DFT results

## TaPO5 (P4/nmm, #129)
optB88-vdW results
volume: 12 Å³/atom
observed: TaPO5 (P21/c): volume = 14.08 Å³/atom (diffraction)

## Nb3ICl7 (P3m1, #156)
r²SCAN+rVV10 results
distance to the next valence band of its spin: 0.83 eV

## MAX-phase Zr2InN
r2SCAN meta-GGA results
mean on site force constant (Zr): 211 N/m
mean on site force constant (In): 88 N/m
mean on site force constant (N): 181 N/m

## CsNi2Sb2 (I4/mmm)
r²SCAN+rVV10 results
magnetic moment: 0.0 μB/atom